With r2SCAN, we obtain for PbSr2 (No. 62) a highest polar longitudinal frequency of 126 cm-1.

Calculations on SnPt2Er (No. 194) with r2SCAN yield an energy of formation of -1.11 eV/atom.

Calculations on W3V2Nb2 (No. 12) with r2SCAN yield a site moments (V) of 0.43 μB.

With r²SCAN+rVV10, we obtain for Ba3In2Sb4 (C2/m) a resistivity times mean free path along worst axis of 920 ×10⁻¹⁶ Ω m².

With PBEsol, we obtain for B1 PbTe (under uniaxial strain of +0.75% in the [110] direction) (remark: doubtful) a mean electronic relative permittivity of 30.20 and a long-wavelength refractive index (mean over directions) of 5.496. Experimentally, unstrained PbTe (Fm-3m) has an electronic permittivity of 32.8 and a refractive index of 5.48 (at 18520 nm).

With r2SCAN, we obtain for WUC2 (No. 62) a largest atomic moment of 1.01 μB, a magnetisation of 0.00 T, a size of the spin polarisation at Fermi level of 0.00 % and a lead of parallel spins over the best other order of -6 meV per magnetic atom.

Calculations on AlZn4Au3La2 (No. 115) with r2SCAN (remark: metallic, and in good metals electrons carry most of the heat) yield a bulk over shear modulus of 4.13, a longitudinal sound speed of 3.59 km/s, a transverse sound speed of 1.53 km/s, a mean sound speed of 1.73 km/s, a Debye temperature of 189 K and a minimum lattice thermal conductivity of 0.50 W/(m K).

With HSE06, we obtain for SnCeO4 (No. 123) (-4.5% (001) biaxial strain, out-of-plane dimension fixed) a lowest optical phonon at the zone centre (negative if imaginary) of -282.1 cm⁻¹.

Calculations on Ni2S3O12 (No. 148) with r²SCAN+U yield a distance to the next valence band of its spin of 0.00 eV.

Calculations on CaNa2GeCl6 (No. 146) (under biaxial strain of -2.25% in the (0001) plane) with HSE06+BSE yield a binding energy of the lowest direct exciton of 0.917 eV, an energy of the lowest bright exciton of 4.205 eV and a refractive index at 589 nm with excitons of 2.017.

With r2SCAN, we obtain for Ru3Sc2Si4 (No. 15) an elastic constant (C11) of 298 GPa, an elastic constant (C12) of 101 GPa, an elastic constant (C13) of 112 GPa, an elastic constant (C22) of 347 GPa, an elastic constant (C23) of 113 GPa and an elastic constant (C33) of 356 GPa.

Calculations on AmScO3 (No. 62) with r2SCAN yield a net moment of 1.20 μB/atom.

With r2SCAN, we obtain for Pt5Ni4W (No. 123) a bulk modulus of 243 GPa.

Calculations on Mn3AlB4 (Pmmm) (+2% biaxial strain in the (001) plane, other dimensions held) with PBEsol+DMFT yield a largest lasting moment of a d shell in the paramagnet of 1.412 μB and a largest instantaneous moment of a d shell of 2.255 μB.

With r²SCAN shifted to the HSE06 gap, we obtain for Mg2CuLiO4 (No. 15) a theoretical onset above band gap of 0.44 eV, an onset of direct absorption at 10 per μm of 2.97 eV, a direct absorption at 589 nm of 0.12 per μm and an efficiency of an ideal solar cell 0.5 μm thick by direct absorption of 13.9 %.

Calculations on ZrPd2Pt5 (I4/mmm) with PBEsol with spin–orbit coupling yield a resistivity rise at 300 K of 0.35 % per K, a resistivity at 77 K of 6.8 μΩ cm, a resistivity of 8nm wire along best of three axes at 300 K of 46 μΩ cm, a current weighted mean free path at 300 K of 5.0 nm, a Drude lifetime at 300 K of 13 fs and an electronic thermal conductivity by Wiedemann Franz at 300 K of 19 W/(m K).